{"formula": "Ga2YB2N5", "sg": "R3m, #160", "xc": "TM", "cell volume per atom [Å³ per atom]": 10.3}
{"formula": "HfTiNb8", "sg": "Cmmm, #65", "case": "under biaxial strain of +1.5% in the (010) plane", "xc": "PET-MAD-S 1.6 (machine-learned potential)", "cell volume per atom [Å³ per atom]": 18.7}
{"formula": "ZnHfBi", "sg": "P4/nmm, #129", "xc": "r2SCAN", "cell volume per atom [Å³ per atom]": 22.3}
{"formula": "Mg2Ga2O3", "sg": "Pm, #6", "xc": "r2SCAN", "cell volume per atom [Å³ per atom]": 11.5}
{"formula": "Cu5AgZn2", "sg": "Amm2, #38", "xc": "r2SCAN", "cell volume per atom [Å³ per atom]": 12.7}
{"formula": "LaSi5", "sg": "C2/m, #12", "xc": "r2SCAN", "cell volume per atom [Å³ per atom]": 21.0}
{"formula": "SrRh2Si9", "sg": "C2/c, #15", "xc": "r2SCAN", "cell volume per atom [Å³ per atom]": 17.1}
{"formula": "SrCo2GeP", "sg": "I4mm, #107", "xc": "r2SCAN", "cell volume per atom [Å³ per atom]": 17.1}
{"formula": "Ta3Ru", "sg": "Cmcm, #63", "xc": "HSE06", "cell volume per atom [Å³ per atom]": 16.7}
{"formula": "Al2CrS4", "sg": "Fd-3m, #227", "xc": "r2SCAN", "cell volume per atom [Å³ per atom]": 18.3}
{"formula": "Pt12Ga3Sb", "sg": "P4/mmm", "xc": "r2SCAN", "cell volume per atom [Å³ per atom]": 15.3}
{"formula": "Ni2GaAl3", "sg": "P-4m2", "xc": "r2SCAN", "cell volume per atom [Å³ per atom]": 14.9}
{"formula": "WMoO5", "sg": "I-42d", "xc": "r2SCAN+rVV10", "cell volume per atom [Å³ per atom]": 12.8}
{"formula": "SrMg2Ti2O7", "sg": "Imm2, #44", "case": "uniaxial strain ε = -1% along [100]", "xc": "PBEsol", "cell volume per atom [Å³ per atom]": 11.0}
{"formula": "C6GeSi5", "sg": "P3m1, #156", "xc": "PBEsol", "cell volume per atom [Å³ per atom]": 10.9}
{"formula": "CsNbO3", "sg": "P4mm, #99", "xc": "SevenNet-l3i5 (machine-learned potential)", "cell volume per atom [Å³ per atom]": 18.9, "measured": "CsNbO3 (P21/c): volume = 18.67 Å³/atom (diffraction)"}
{"formula": "Nb4V2C3", "sg": "P31m, #157", "xc": "PBEsol", "cell volume per atom [Å³ per atom]": 12.8}
{"formula": "PbCuVO4(OH)", "sg": "Pnma", "xc": "r2SCAN", "cell volume per atom [Å³ per atom]": 11.9, "measured": "volume = 12.01 Å³/atom (diffraction)"}
{"formula": "Na2Ag3OsO6", "sg": "C2/m", "xc": "r2SCAN", "cell volume per atom [Å³ per atom]": 14.1}
{"formula": "AgGaS2", "sg": "P3m1, #156", "xc": "r2SCAN", "cell volume per atom [Å³ per atom]": 18.9, "measured": "AgGaS2 (I-42d): volume = 21.15 Å³/atom (diffraction)"}
{"formula": "Ca3PBr3", "sg": "I4132, #214", "xc": "r2SCAN+rVV10", "cell volume per atom [Å³ per atom]": 28.7}
{"formula": "Sc4Co3Ga", "sg": "P4/mmm, #123", "xc": "r2SCAN", "cell volume per atom [Å³ per atom]": 16.6}
{"formula": "Li3Ti2V3O10", "sg": "P1, #1", "xc": "r2SCAN+U", "cell volume per atom [Å³ per atom]": 10.1}
{"formula": "Pb4CdSTe4", "sg": "R-3m, #166", "case": "uniaxial strain ε = +2% along [1-100]", "xc": "r2SCAN+rVV10", "cell volume per atom [Å³ per atom]": 31.3}